DFT results

[r2SCAN+rVV10 with independent particles and HSE06's gap, at 589 nm] 2H-SiC (P6_3mc): birefringence at 589 nm, if that lies below the direct gap = 0.065, refractive index at 589 nm, if that lies below the direct gap = 2.57
[r2SCAN meta-GGA] Rb2OsO4 (C2/m): volume = 19 Å³ per atom
[r2SCAN meta-GGA] ErAu2 (I4/mmm): elongation of the equilibrium shape = 1.19, flatness of the equilibrium shape = 1, share of the equilibrium shape on its main form of face = 33 %, mean surface energy of the equilibrium shape = 1.24 J/m², formation energy of a 5 nm particle = -0.766 eV per atom, sphericity of the equilibrium shape = 0.93
[DFT (PBE)] DyPt2Ga (Pnma): density = 13.96 g/cm³, energy above competing phases = -4 meV/atom, states at Fermi level = 0.51 per eV per atom
[r2SCAN+rVV10] SrPd2As2 (I4/mmm): density = 7.63 g/cm³, energy above competing phases = -3 meV/atom, cohesive energy = 4.24 eV/atom, states at Fermi level = 0.36 per eV per atom
[r2SCAN+rVV10] Mg2CdSb2 (Cm): formation energy = -0.3 eV per atom
[PBE+D3(BJ)] Sb2SeTe2 (R3m), 2D slab, 2 monolayers: cleavage energy = 0.5 J/m²
[HSE06 hybrid DFT] FePO4 (C2): calculated least direct gap = 4.28 eV
[r2SCAN+rVV10] CsFeSnS3 (Fmmm): volume = 27 Å³ per atom
[r2SCAN meta-GGA] Al2WO6 (P-31m): shear modulus = 185 GPa, Young's modulus = 452 GPa
[r2SCAN meta-GGA] CuTl2 (Fm-3m), NM calculation: volume = 23 Å³ per atom
[r2SCAN with independent particles and HSE06's gap, where absorption reaches 1 per μm] scheelite-type CaZnF4: photon energy at which absorption reaches 1 per μm = 7.83 eV
[r2SCAN+rVV10] CrV2I6 (C2/m): formation energy = -0.8 eV per atom
[DFT (PBEsol)] YGa2 (P6/mmm): density = 6.253 g/cm³, mean distance to the nearest neighbour = 2.649 Å, lattice constant a = 4.163 Å, lattice constant c = 4.041 Å, mean distance from the Ga site to its 3 nearest neighbours = 2.403 Å; vs lab value: a = 4.211, c = 4.112 Å (diffraction)
[DFT (PBEsol)] PtS (P4_2/mmc), at a pressure of 3 GPa: change in volume = -2.053 %
[r2SCAN+rVV10] Cs2NaBiCl6 (P-3m1): volume = 31 Å³ per atom; vs lab value: Cs2NaBiCl6 (Fm-3m): volume = 31.87 Å³/atom (298 K, diffraction)
[DFT (PBEsol)] TaWC (P3m1): formation energy = -0.4 eV per atom
[DFT (PBEsol)] hcp Zr, -1.2% [11-20] uniaxial strain: electrons' mean free path at 300 K = 2.889 nm
[DFT (PBEsol)] Hf2Ge (I4/mcm), +2.4% (001) biaxial strain: strain normal to the (001) plane = -1.225 %
[r2SCAN meta-GGA] LaSi (Cmcm): formation energy = -0.8 eV per atom; vs lab value: LaSi (Pnma): formation enthalpy = -130 kJ/mol (298 K)
[r2SCAN meta-GGA] 1:2 ordered perovskite Ba3MgNb2O9, neutral O vacancy (V_{O}): change of the net moment by a vacancy = 0.00 μB
[PBEsol+DMFT at 600 K with a fixed double counting] La2Co7 (R-3m), double counting: fixed, kelvin: 600: magnetic ions' share of the states at the poorer edge of the gap by DMFT, taken as 0 if there is no gap or a wide band sets it = 0.0 %
[DFT (PBE)] Li3Mg2Ga (P6_3/mmc): magnetic moment = 0.0 μB per atom
[r2SCAN meta-GGA] Ta2RuCu (I4/mmm): lowest optical phonon at the zone centre (negative if imaginary) = 111.4 cm⁻¹
[r2SCAN meta-GGA] BaGeN2 (Cmce): formation energy = -0.7 eV per atom
[r2SCAN+rVV10] CuNiS6 (P2/m): density = 3.80 g/cm³, cohesive energy = 3.62 eV/atom, states at Fermi level = 0.371 per eV per atom
[HSE06 hybrid DFT] RbTlI2 (P4/mmm): calculated least direct gap = 3.04 eV
[EAM (force field)] γ-TiAl (P4/mmm), +1.5% (001) biaxial strain: lowest optical phonon at the zone centre (negative if imaginary) = 272.4 cm⁻¹
[r2SCAN meta-GGA] (001)-oriented Ni4CdB4 surface (Pmmn) (remark: on (001), nearest to Cd): barrier to splitting gaseous H2 in r2SCAN = 1.48 eV, transition-state energy for splitting H2 in r2SCAN = 1.48 eV, energy of H2's fragments side by side in r2SCAN = 0.36 eV
[rev-vdW-DF2] GaTe2Se4Cl3 (Cm): density = 3.38 g/cm³
[optB86b-vdW] alpha-SnO: density = 6.31 g/cm³, energy above competing phases = -31 meV/atom; vs lab value: density = 6.45 g/cm³ (given as specific gravity)
[DFT (PBE)] ScGaAl2 (P4/mmm): density = 4.07 g/cm³, energy above competing phases = 2 meV/atom, cohesive energy = 3.87 eV/atom, states at Fermi level = 0.36 per eV per atom